Computed values

Crystal  Symmetry  System  Method  Result  experimental value
monoclinic AgSb2Se3Cl  C2/m, #12  -  HSE06 with spin-orbit coupling  calculated band gap 0.66 eV  -
tetragonal lithium cadmium tin telluride Li2CdSnTe4  I-42m, #121  -  DFT-HSE06  calculated band gap 1.62 eV  -
tetragonal lithium manganese copper phosphide Li3Mn2Cu2P3  I4mm, #107  -  DFT-r2SCAN  magnetic moment 0.00 μB per atom  -
Sn5As2Te8  P-3m1  -  r2SCAN+rVV10  density 6.46 g/cm³; energy above competing phases 31 meV/atom; cohesive energy 3.06 eV/atom; states at Fermi level 0.05 per eV per atom  -
CdI2-type magnesium iodide  -  free-standing 2D crystal, 2-layer slab  r2SCAN+D3(BJ)  cleavage energy 0.19 J/m²  -
HfN  P63/mmc  -3% biaxial strain in the (0001) plane  DFT-r2SCAN  volume 11.0 Å³ per atom  unstrained HfN (Fm-3m): volume 11.53 Å³/atom (diffraction)
tetragonal tungsten thiotetrabromide (WSBr4)  I4, #79  -  r2SCAN+rVV10  volume 30.4 Å³ per atom  WSBr4 (P21/c): volume 29.21 Å³/atom (diffraction)
monoclinic gallium silicide GaSi11  Cm, #8  -  PET-MAD-S 1.6 (machine-learned potential)  lowest optical phonon at the zone centre (negative if imaginary) 57.68 cm⁻¹  -
tetragonal zirconium iron hydride Zr2FeH5  I4cm, #108  -  DFT-r2SCAN  volume 8.5 Å³ per atom  -
rhombohedral NaSb3O8  R-3, #148  -  DFT-r2SCAN  formation energy -1.54 eV per atom  -
monoclinic vanadium antimonide V3Sb2  C2/m, #12  double counting: fixed, kelvin: 600  PBEsol+DMFT at 600 K with a fixed double counting  magnetic ions' share of the states at the poorer edge of the gap by DMFT, taken as 0 if there is no gap or a wide band sets it 0.0 %  -
rhombohedral iron scandium oxide FeScO3  R32, #155  under 4 GPa pressure  DFT-PBEsol  largest spin moment on one atom 3.412 μB  FeScO3 (R3c) at ambient pressure: ordered moment 3.71 μB (for Fe, 5 K, neutron powder diffraction)